Q: What does r2SCAN+U give for the (02-21) facet of Ca3NiMnO6 (R-3c) (terminated by O over CaNiO (out of CaNiO2) and O, from the bulk band edges)?
A: The E_vac − E_VBM is 5.61 eV.

Q: What does r2SCAN+rVV10 give for La2BiO2 (Ibam)?
A: The V/N is 23.5 A^3/atom.

Task: estimate the r2SCAN+rVV10 result for CsLa2CuSe4 (Cmcm).
Answer: ∂Eg/∂p -23.6 meV/GPa, computed dE_g/d ln V 1.07 eV, computed direct-gap volume deformation potential aV 0.81 eV and bulk modulus 45.5 GPa

Task: estimate the r2SCAN result for TaV5S2 (Immm).
Answer: stiffness matrix element C44 87.3 GPa, stiffness matrix element C55 67.6 GPa and stiffness matrix element C66 104 GPa

Q: What does r2SCAN give for Ti6Bi2N (P-3m1)?
A: The real dielectric function ε1(633 nm) is 1.0 and the dielectric loss factor ε″ at 633 nm wavelength is 19.

Experimentally, SrFe4Sb12 (Im-3) has a bulk modulus of 91 GPa (filled skutterudite, 300 K, high-pressure synchrotron powder XRD).
Q: What does r2SCAN give for SrFe4Sb12 (Im-3)?
A: The logarithmic volume derivative of the magnetic moment is 4.03 and the bulk modulus is 71.6 GPa.

Q: What does PBEsol give for MgLaPt (P4/nmm)?
A: The V/N is 22.9 A^3/atom.

Task: estimate the r2SCAN + spin-orbit coupling result for hole transport in PtSi3As2 (P1) (remark: The undoped crystal's own electrons and holes change the coefficient by 10 μV/K or more up to 10¹⁸ per cm³ at 600 K and up to 10¹⁹ at 900 K, and the second set's often at heavier doping and lower temperature too. Those values, of which some even have their sign reversed, hang on the gap, and on giving electrons and holes the same relaxation time. r2SCAN usually makes a gap too narrow. HSE06 gives these bands a gap of 0.76 eV).
Answer: thermoelectric power at 600 K and a carrier density of 1e+18 cm⁻³ 449 μV/K, thermoelectric power at 600 K and a carrier density of 1e+19 cm⁻³ 417 μV/K, thermoelectric power at 600 K and a carrier density of 1e+20 cm⁻³ 233 μV/K and thermoelectric power at 600 K and a carrier density of 1e+21 cm⁻³ 86 μV/K